r2SCAN predicts that Cm$_{3}$Si$_{2}$S$_{8}$I (C2/c) has an absolute local spin moment on curium including SOC of 6.61 Bohr magnetons and a net spin magnetisation including spin-orbit coupling of 6.84 μB per formula unit.
r2SCAN+rVV10 with HSE06 band edges gives F on Se's site in SiSeS (C2/m) a charge-state transition level (1+/0) referenced to the VBM of 1.54 eV, a charge-state transition level (1+/0) under the CBM of 1.60 eV, a charge-state transition level (0/1-) referenced to the VBM of 2.40 eV and a charge-state transition level (0/1-) under the CBM of 0.74 eV.
revTPSS predicts that chalcopyrite CdGeAs$_{2}$ has an isotropic shear modulus of 26.6 GPa, an isotropic Young's modulus of 68.8 GPa, a Poisson's ratio (polycrystalline average) of 0.293, a c$_{11}$ of 82.6 GPa, a c$_{12}$ of 42.6 GPa and a c$_{13}$ of 44.4 GPa. Measurements on CdGeAs2 (I-42d) find a shear modulus of 28 GPa, a Young's modulus of 76.2 GPa, a Poisson's ratio of 0.32, a C11 of 98 GPa (single crystal), a C12 of 59.6 GPa (tetragonal, single crystal, 298 K) and a C13 of 59.6 GPa (single crystal).
r2SCAN shifted to the HSE06 gap gives Ho3 N1 O1 Se2 (C2/m) a real part of the refractive index at 589 nm with the electric field 39° off the a axis of 2.50, a 589 nm refractive index for polarization 47° off the c-axis of 2.57 and a n$_{b}$(589 nm) of 2.59.
GFN1-xTB (tight binding) gives simple cubic Si a cell volume per atom of 17.4 Å³/atom. In the lab, Si (Fd-3m) shows a volume of 20.02 Å³/atom (300 K, diffraction).
r2SCAN gives intermetallic Mg$_{6}$ZnGa$_{2}$ (C2/m) a plasma frequency of 6.85 eV, a square root of the mean-square Fermi velocity of 9.85 ×10⁵ m/s, an interconnect figure of merit ρλ of 11.1 ×10⁻¹⁶ Ω m², a lowest free-carrier plasma energy of 6.43 eV, a maximum plasma frequency of 7.09 eV and a resistivity × MFP along the best axis of 10.2 ×10⁻¹⁶ Ω m².
r2SCAN gives L12 CrPt$_{3}$ (Pm-3m) an elastic constant C$_{11}$ of 332 GPa, an elastic constant C$_{12}$ of 189 GPa and an elastic constant C$_{44}$ of 105 GPa.
r2SCAN0 predicts that Tl2CdSnSe4 (I-42m) (on the r2SCAN+rVV10 structure) has a calculated E$_{g}$ of 2.00 eV. In experiments on it, the band gap is 1.39 eV (optical).
r2SCAN gives intermetallic Sc$_{2}$Co$_{3}$ (Immm) a Fermi-level DOS projected onto Sc 3d orbitals (per eV per Sc atom) of 0.45 and a Fermi-level DOS projected onto Co 3d orbitals (per eV per Co atom) of 0.51.
r2SCAN gives intermetallic La$_{2}$CoCu$_{3}$ (Pmm2) a mean Co spin magnetic moment including the spin polarization it induces of 0.94 Bohr magnetons.
r2SCAN predicts that Ge1 Ir2 Sb1 (Pmc2$_{1}$) has an elastic constant C$_{11}$ of 284 GPa, an elastic constant C$_{12}$ of 117 GPa, an elastic constant C$_{13}$ of 130 GPa, an elastic constant C$_{22}$ of 222 GPa, an elastic constant C$_{23}$ of 126 GPa and an elastic constant C$_{33}$ of 317 GPa.
r2SCAN gives ZnInF$_{3}$ (zinc indium fluoride) (Pm-3m) a cell volume per atom of 14.0 Å³/atom.
r2SCAN+rVV10 shifted to the HSE06 gap gives LaIn$_{2}$PuTe$_{4}$ (lanthanum indium plutonium telluride) (P2/m) a calculated absorption edge offset above E$_{g}$ of 0.27 eV, a lowest photon energy with direct absorption coefficient α$_{dir}$ ≥ 10 μm⁻¹ of 2.15 eV, a linear absorption coefficient (direct transitions, 589 nm) of 9.0 per μm and a photovoltaic efficiency limit of a 0.5 μm film from direct optical transitions of 16.5 %.
r2SCAN+rVV10 and r2SCAN gives WMo3S8 (P-6m2) (remark: signs depend on the cell's orientation) a piezoelectric constant d22 of 0.2 pC/N.
r2SCAN predicts that Ca$_{2}$NiAl$_{4}$Ge$_{2}$ (calcium nickel aluminum germanide) (I4/mmm) has a cell volume per atom of 18.9 Å³/atom.
r2SCAN gives Cr$_{3}$AlC$_{2}$ (chromium aluminum carbide) (P6$_{3}$/mmc) a density ρ of 5.26 g/cm³.